Calculated properties

r2SCAN+rVV10 predicts that KCuSe (potassium copper selenide) (P63/mmc, No. 194) has an average volume per atom of 24 Å³/atom. When it is measured, the volume is 24.06 Å³/atom (diffraction).

r2SCAN+rVV10 predicts that S2Br2 (Aea2, No. 41) has an average volume per atom of 29 Å³/atom. Experimentally, it has a volume of 30.02 Å³/atom (diffraction).

r2SCAN+rVV10 gives Al2Se2IBr (Cm, No. 8) an average volume per atom of 30 Å³/atom.

r²SCAN gives Ni4Ga3Ge (nickel gallium germanide) (R3, No. 146) an average volume per atom of 12 Å³/atom.

r²SCAN gives the V-Pd-Pt compound VPd2Pt2 (P4/n, No. 85) (2 + 2 superlattice) an average volume per atom of 15 Å³/atom.

r2SCAN+rVV10 gives AlPd2Cu (Fm-3m) an average volume per atom of 13 Å³/atom.

HSE06 gives Ga3Al3P2Sb4 (P3m1) (+0.75% uniaxial strain along [11-20]) an average volume per atom of 26 Å³/atom.

r²SCAN predicts that the Ni-Rh compound NiRh4 (I4/m, No. 87) has an average volume per atom of 13 Å³/atom.